- Ba2ScSbO6 (Fm-3m, Z = 4, powder X-ray diffraction): cell volume V (measured) 551.4 Å³
- Cd3Ce (Fe3Al type (D0_3), Fm-3m, Z = 4): cell volume V (measured) 377.6 Å³
- Y2Ru2O7 (pyrochlore, Fd-3m, 88 atoms per cell, neutron powder diffraction): cell volume V (measured) 1043 Å³
- Nd2CuO4 (tetragonal, I4/mmm, 14 atoms per cell): cell volume V (measured) 188.3 Å³
- Mg6MnO8 (ordered defect rock salt, cubic, Fm-3m, Z = 4): cell volume V (measured) 588.7 Å³
- GaMo4Se8 (Imm2, Z = 2, 30 K, diffraction): cell volume V (measured) 525.3 Å³
- CsLaZnTe3 (Cmcm, Z = 4, 153 K, diffraction): cell volume V (measured) 911.2 Å³
- Zn4B6SO12 (I-43m, Z = 2, 300 K, diffraction): cell volume V (measured) 445.3 Å³
- MnRh (Pm-3m, 2 atoms per cell, diffraction): cell volume V (measured) 28.4 Å³
- SbBr3 (P212121, 16 atoms per cell, diffraction): cell volume V (measured) 550.2 Å³
- BaTiSi3O9 (benitoite, P-6c2, Z = 2): cell volume V (measured) 372.9 Å³
- Sn2Au (Pbca, Z = 8, diffraction): cell volume V (measured) 569.4 Å³
- Fe0.75Ge0.25 (alloy, Mg3Cd type (DO19), P63/mmc, 8 atoms per cell): cell volume V (measured) 98.58 Å³
- Tb2Ti2S2O5 (I4/mmm, Z = 2, diffraction): cell volume V (measured) 327.6 Å³
- Ta4Co2N (eta (filled Ti2Ni type), Fd-3m, 112 atoms per cell): cell volume V (measured) 1533 Å³
- KClO4 (HO5 type (cubic), F-43m, Z = 4, 598 K): cell volume V (measured) 420.2 Å³
- MnCoSi (hexagonal Ni2In type, P63/mmc, Z = 2, 1273 K): cell volume V (measured) 74.4 Å³
- MnFe2Pb8F24 (P21/c, Z = 2, diffraction): cell volume V (measured) 1035 Å³
- LiTi2O4 (Fd-3m, 56 atoms per cell, diffraction): cell volume V (measured) 590.8 Å³
- Cu2CdGeS4 (orthorhombic wurtzite-like, Pmn21, Z = 2, diffraction): cell volume V (measured) 317.4 Å³
- InYb (CsCl type, Pm-3m, Z = 1, 298 K): cell volume V (measured) 55.47 Å³
- PbLi (bcc, Pm-3m, Z = 1, 502 K, X-ray diffraction): cell volume V (measured) 45.4 Å³
- Zn2SnO4 (cubic, Fd-3m, Z = 8): cell volume V (measured) 642.1 Å³
- C2H3O3 (P212121, 64 atoms per cell, 120 K, diffraction): cell volume V (measured) 593.5 Å³
- V2Zr (MgZn2 type (C14), P63/mmc, Z = 4): cell volume V (measured) 208.8 Å³
- Mo3Ga (β-W type, Pm-3n, Z = 2): cell volume V (measured) 120.8 Å³
- Gd2Al6Si4Au (R-3m, hexagonal axes, Z = 3, 293 K, diffraction): cell volume V (measured) 763.7 Å³
- TlBa2CaCu2O7 (P4/mmm, 13 atoms per cell): cell volume V (measured) 186.3 Å³
- Zn2AsHO5 (Pnnm, 36 atoms per cell, 295 K, powder X-ray diffraction): cell volume V (measured) 429.9 Å³
- C14H16N8O4Pt (P-1, Z = 1, 150 K, diffraction): cell volume V (measured) 447.6 Å³
- GaH5C5I3N (P-1, 30 atoms per cell, 123 K, diffraction): cell volume V (measured) 563.5 Å³
- C10H7Br2NO3S (P-1, 48 atoms per cell, 293 K, diffraction): cell volume V (measured) 630.7 Å³